Simulation summary

We ran r2SCAN+rVV10 with HSE06 band edges on cubic germanium(110) covered by tetragonal InGaP₂(100) [zincblende (110)] and found that its valence band offset ΔE_v (positive if lower in Ge) is -0.950 eV and its conduction band offset ΔE_c (positive if lower in Ge) is 0.160 eV.
We ran r2SCAN+U on orthorhombic Cl4 Cr1 Li1 (No. 74) (absolute temperature 300 K) and found that its lattice thermal conductivity (k_L) is 2.6 W m-1 K-1, its κ_L (isotopically pure) is 2.6 W m-1 K-1, its lattice thermal conductivity at a grain size of 100 nm is 2.1 W m-1 K-1, its thermal diffusivity of the lattice is 1.5 mm²/s, its C_V per unit volume is 1.74 MJ/(m³ K) and its anharmonic phonon linewidth as a percentage of phonon frequency (weighted by heat capacity) is 4.4.
We ran r2SCAN+U on trigonal Ba1 Mo1 O8 P2 (No. 147) and found that its elastic shear modulus is 29.7 GPa, its elastic modulus is 75.3 GPa, its Poisson ratio (ν) is 0.27, its D_calc is 4.31 g/cm^3, its hydrostatic bulk modulus is 53.5 GPa and its universal anisotropy factor A_U is 0.91.
We ran r2SCAN on a-SiO₂/a-HfO₂ (oxide layer: 75% P + 25% Al) (remark: a learned potential made the glass) and found that its added thickness is 3.42 Å and its ΔE per cation vs. crystalline oxide is -0.634 eV.
When cubic Te1 Zn1 (No. 216) is calculated with DD-RSH-CAM with spin-orbit coupling, the theoretical DD-RSH-CAM minimum direct gap minus fundamental gap is 0.00 eV.
When HfRhPtIn (I-4m2) is calculated with r2SCAN, the bulk modulus B is 191 GPa.
When monoclinic Ba3 In2 Si4 (No. 12) is calculated with HSE06, the theoretical band gap E_g is 0.0 eV.
We ran HSE06 on monoclinic Hg1 Li2 S2 Se2 Si1 (No. 5) and found that its lowest zone-centre optic mode frequency (negative when imaginary) is 51.05 1/cm.
We ran r2SCAN on Cd2P3I (C2/c) and found that its conduction-band effective mass is 0.31 m_e.
When Na2CeCdO4 (P2/m) is calculated with r2SCAN, the O 2p orbital occupancy per atom is 5.0 and the VBM-referenced center of mass of the occupied O 2p partial DOS is -1.50 eV.
When monoclinic K1 S1 Se3 U1 (No. 11) is calculated with r2SCAN+rVV10, the energy separation to the next valence band of the same spin is 0.00 eV.
We ran RPA, on RPBE's structures on the hexagonal Hf3 Sc1(101̄0) surface (No. 194) and found that its RPA adsorption energy of CO is -2.92 eV.
We ran HSE06 on low-temperature tetragonal La₂NiO₄ and found that its highest Ni on-site moment magnitude within atom-centered spheres is 1.64 μ_B. As measured, it has an ordered moment of 1.7 μB (for Ni, roughly).
We ran r2SCAN on the orthorhombic As1 Co1 Nb1(210) surface (No. 62) (terminated by As over Nb) and found that its local moment on the cobalt atoms nearest the surface is 1.31 μ_B.
We ran r2SCAN on Hf5Rh3 (P4/mmm) and found that its plasma frequency ω_p is 4.11 eV, its √⟨v_F²⟩ is 4.21 ×10⁵ m/s, its product of resistivity and mean free path is 13.1 ×10⁻¹⁶ Ω m², its lowest free-carrier plasma energy is 2.76 eV, its largest principal value of ω_p is 4.64 eV and its ρ_0λ along the best axis is 10.6 ×10⁻¹⁶ Ω m².
When the 237Np Mössbauer spectrum of TlPbNpBr6 (P-31c) is calculated with r2SCAN, the Np Mössbauer shift δ (w.r.t. NpAl₂) is 29 mm/s.